According to PBEsol+DMFT, the rhombohedral V3Ru2Fe2 (0001) surface [R-3m, No. 166] (t_film = 5.9 Å) has a Sommerfeld coefficient γ of 75.95 mJ/(mol K²). According to r2SCAN, cubic Rb2Sr2(CO3)3 [I2_13, No. 199] has a vibrational entropy S_vib at T = 50 K of 48 J/(mol K), a vibrational entropy S_vib at T = 100 K of 141 J/(mol K), a vibrational entropy S_vib at T = 200 K of 285 J/(mol K), a vibrational entropy S_vib at T = 298 K of 386 J/(mol K), a vibrational entropy S_vib at T = 600 K of 600 J/(mol K) and a vibrational entropy S_vib at T = 1000 K of 781 J/(mol K). At the r²SCAN, quasi-harmonic to first order, at constant pressure, with the electrons' part, if any level, 2H delafossite silver cobalt oxide (AgCoO2) shows a r2SCAN-calculated heat capacity Cp at room temperature of 74.4 J/(mol K). According to r2SCAN, zircon lutetium orthovanadate (LuVO4) has a vibrational entropy S_vib at T = 50 K of 8.4 J/(mol K), a vibrational entropy S_vib at T = 100 K of 31.8 J/(mol K), a vibrational entropy S_vib at T = 200 K of 81.0 J/(mol K), a vibrational entropy S_vib at T = 298 K of 121.8 J/(mol K), a vibrational entropy S_vib at T = 600 K of 208.8 J/(mol K) and a vibrational entropy S_vib at T = 1000 K of 280.8 J/(mol K). At the r2SCAN level, monoclinic YMg2Cu2 [P2_1/m, No. 11] shows a ΔE_hull of 69 meV atom⁻¹, a cohesive energy of 3.18 eV/atom, a Fermi-level density of states of 0.47 per eV per atom, a γ_band of 5.55 mJ/(mol K²) and a crystal density of 4.46 g/cm3. At the r2SCAN level, orthorhombic V4Mo3Rh [Pmmm, No. 47] shows a ΔE_hull of 14 meV atom⁻¹, a cohesive energy of 5.35 eV/atom, a Fermi-level density of states of 0.64 per eV per atom, a γ_band of 12.00 mJ/(mol K²) and a crystal density of 8.76 g/cm3. According to r2SCAN, Heusler Co2FeGe has a vibrational entropy S_vib at T = 50 K of 4.0 J/(mol K), a vibrational entropy S_vib at T = 100 K of 24.8 J/(mol K), a vibrational entropy S_vib at T = 200 K of 71.6 J/(mol K), a vibrational entropy S_vib at T = 298 K of 106.4 J/(mol K), a vibrational entropy S_vib at T = 600 K of 172.8 J/(mol K) and a vibrational entropy S_vib at T = 1000 K of 223.2 J/(mol K). At the r2SCAN level, monoclinic Cu5Zn2 [C2/c, No. 15] shows a ΔE_hull of 8 meV atom⁻¹, a cohesive energy of 3.27 eV/atom, a Fermi-level density of states of 0.24 per eV per atom, a γ_band of 4.06 mJ/(mol K²) and a crystal density of 8.88 g/cm3. At the PBEsol+DMFT level, cubic Ti6IrPd [Pm-3, No. 200] shows a Sommerfeld coefficient γ of 39.552 mJ/(mol K²). When Ag2CO3 (P21/m) is measured, the standard entropy is 167.4 J/(mol K) (298 K). At the r2SCAN level, monoclinic Ag2CO3 (silver carbonate) [P2_1/m, No. 11] shows a vibrational entropy S_vib at T = 50 K of 27.0 J/(mol K), a vibrational entropy S_vib at T = 100 K of 64.8 J/(mol K), a vibrational entropy S_vib at T = 200 K of 121.2 J/(mol K), a vibrational entropy S_vib at T = 298 K of 160.8 J/(mol K), a vibrational entropy S_vib at T = 600 K of 243.6 J/(mol K) and a vibrational entropy S_vib at T = 1000 K of 312.6 J/(mol K). According to r²SCAN+U, pyroxene SrCoGe2O6 has a Cv(50 K) of 29 J/(mol K), a Cv(100 K) of 83 J/(mol K), a Cv(200 K) of 152 J/(mol K), a Cv(298 K) of 189 J/(mol K), a Cv(600 K) of 229 J/(mol K) and a Cv(1000 K) of 242 J/(mol K). At the r2SCAN level, Ta8Al7 [P42/mnm] shows a ΔE_hull of 82 meV atom⁻¹, a cohesive energy of 6.16 eV/atom, a Fermi-level density of states of 0.57 per eV per atom, a γ_band of 20.2 mJ/(mol K²), a crystal density of 10.72 g/cm3 and a SOC-corrected formation energy of -0.249 eV/atom. According to r²SCAN+rVV10, harmonic, at constant volume, cubic Ga8Sb7N [F-43m, No. 216] has a molar heat capacity at constant volume at 298 K (harmonic, r²SCAN) of 376 J/(mol K). At the PBEsol+DMFT level, rhombohedral Fe3Sn2 [R-3m, No. 166] ((0001) biaxial strain, ε = +3%) shows a Sommerfeld coefficient γ of 129.10 mJ/(mol K²). At the r2SCAN level, Ba6MgAu2 [Immm] shows a ΔE_hull of 22 meV atom⁻¹, a cohesive energy of 2.69 eV/atom, a Fermi-level density of states of 0.72 per eV per atom, a γ_band of 15.21 mJ/(mol K²), a crystal density of 5.20 g/cm3 and a SOC-corrected formation energy of -0.380 eV/atom. According to r²SCAN+rVV10, trigonal HgAsP [P3m1, No. 156] has a vibrational entropy S_vib at T = 50 K of 44.4 J/(mol K), a vibrational entropy S_vib at T = 100 K of 74.7 J/(mol K), a vibrational entropy S_vib at T = 200 K of 114.3 J/(mol K), a vibrational entropy S_vib at T = 298 K of 141.0 J/(mol K), a vibrational entropy S_vib at T = 600 K of 191.1 J/(mol K) and a vibrational entropy S_vib at T = 1000 K of 228.9 J/(mol K). According to r2SCAN, cubic LiCoC4O4 [P-43m, No. 215] has a vibrational entropy S_vib at T = 50 K of 57 J/(mol K), a vibrational entropy S_vib at T = 100 K of 111 J/(mol K), a vibrational entropy S_vib at T = 200 K of 189 J/(mol K), a vibrational entropy S_vib at T = 298 K of 250 J/(mol K), a vibrational entropy S_vib at T = 600 K of 383 J/(mol K) and a vibrational entropy S_vib at T = 1000 K of 495 J/(mol K). At the r²SCAN+rVV10 level, Rb2Pa2PuSe6 [C2/m] shows a ΔE_hull of 26 meV atom⁻¹, a cohesive energy of 4.89 eV/atom, a Fermi-level density of states of 0.37 per eV per atom, a γ_band of 9.5 mJ/(mol K²), a crystal density of 5.96 g/cm3 and a SOC-corrected formation energy of -1.662 eV/atom. At the r2SCAN level, cubic Ti2MoNi [Fm-3m, No. 225] shows a ΔE_hull of 0.0 meV atom⁻¹, a cohesive energy of 5.19 eV/atom, a Fermi-level density of states of 0.48 per eV per atom, a γ_band of 4.56 mJ/(mol K²) and a crystal density of 7.24 g/cm3. According to r2SCAN, tetragonal Ag2AlBSe4 [I-4, No. 82] has a lowest q = 0 optical phonon frequency ν_opt (minus sign if imaginary) of 24.87 cm⁻¹, an average linear thermal expansion coefficient at room temperature of 7.386 10⁻⁶/K, a mode-averaged Grüneisen parameter at room temperature of 0.894, a molar heat capacity at constant pressure and 300 K of 179.84 J/(mol K) and a 298.15 K entropy of 280.64 J/(mol K). At the PBEsol+DMFT level, tetragonal Y2Co2Ga [P4/mbm, No. 127] shows a Sommerfeld coefficient γ of 18.330 mJ/(mol K²). According to PBEsol+DMFT, tetragonal Ni5LiP [P4/mmm, No. 123] (uniaxial strain ∥ [110]: +1.5%) has a Sommerfeld coefficient γ of 31.157 mJ/(mol K²). According to r²SCAN+rVV10, Pt2CrSe6 [C2/m] has a ΔE_hull of 39 meV atom⁻¹, a cohesive energy of 4.07 eV/atom, a Fermi-level density of states of 0.40 per eV per atom, a γ_band of 8.46 mJ/(mol K²), a crystal density of 7.79 g/cm3 and a SOC-corrected formation energy of -0.488 eV/atom. Experiment gives EuMg2Sb2 (P-3m1) a heat capacity of 118 J/(mol K) (trigonal CaAl2Si2-type, single crystal, 300 K, heat capacity). At the r²SCAN+rVV10 level, trigonal EuMg2Sb2 [P-3m1, No. 164] shows a Cv(50 K) of 48.5 J/(mol K), a Cv(100 K) of 86.5 J/(mol K), a Cv(200 K) of 112.0 J/(mol K), a Cv(298 K) of 118.5 J/(mol K), a Cv(600 K) of 123.0 J/(mol K) and a Cv(1000 K) of 124.0 J/(mol K). At the r2SCAN level, hexagonal Y3Mg3ZnAl2 [P-62m, No. 189] shows a ΔE_hull of 0.0 meV atom⁻¹, a cohesive energy of 3.27 eV/atom, a Fermi-level density of states of 0.47 per eV per atom, a γ_band of 9.90 mJ/(mol K²) and a crystal density of 3.64 g/cm3. According to PBEsol+DMFT, tetragonal Sc2FeCuCo4C2 [I4/mmm, No. 139] (at a pressure of 4 GPa) has a Sommerfeld coefficient γ of 21.93 mJ/(mol K²). According to r2SCAN, ScMgPd4In2 [R-3m] has a ΔE_hull of 3 meV atom⁻¹, a cohesive energy of 4.16 eV/atom, a Fermi-level density of states of 0.33 per eV per atom, a γ_band of 6.16 mJ/(mol K²) and a crystal density of 8.83 g/cm3. According to r2SCAN, orthorhombic Au4In3Si [Pmm2, No. 25] has a ΔE_hull of 106 meV atom⁻¹, a cohesive energy of 3.30 eV/atom, a Fermi-level density of states of 0.28 per eV per atom, a γ_band of 5.28 mJ/(mol K²), a crystal density of 11.97 g/cm3 and a SOC-corrected formation energy of -0.116 eV/atom. At the r²SCAN+rVV10 level, rhombohedral TiV3Te8 [R-3m, No. 166] shows a ΔE_hull of 78 meV atom⁻¹, a cohesive energy of 3.85 eV/atom, a Fermi-level density of states of 0.36 per eV per atom, a γ_band of 10.2 mJ/(mol K²), a crystal density of 6.27 g/cm3 and a SOC-corrected formation energy of -0.537 eV/atom. At the PBEsol+DMFT level, monoclinic Fe2CoNiB4 [Pm, No. 6] (Pm-ordered) shows a Sommerfeld coefficient γ of 47.040 mJ/(mol K²). At the a learned potential, harmonic, at constant volume, without any electrons' part, on a structure that the potential relaxed and DFT didn't level, tetragonal Ag15CuNbP15N32 [I-4, No. 82] (element: Cu) shows a lattice specific heat Cv at 298 K (harmonic phonons, ML potential) of 1050 J/(mol K). At the PBEsol+DMFT level, TiMoS2Te2 [P3m1] shows a Sommerfeld coefficient γ of 7.194 mJ/(mol K²).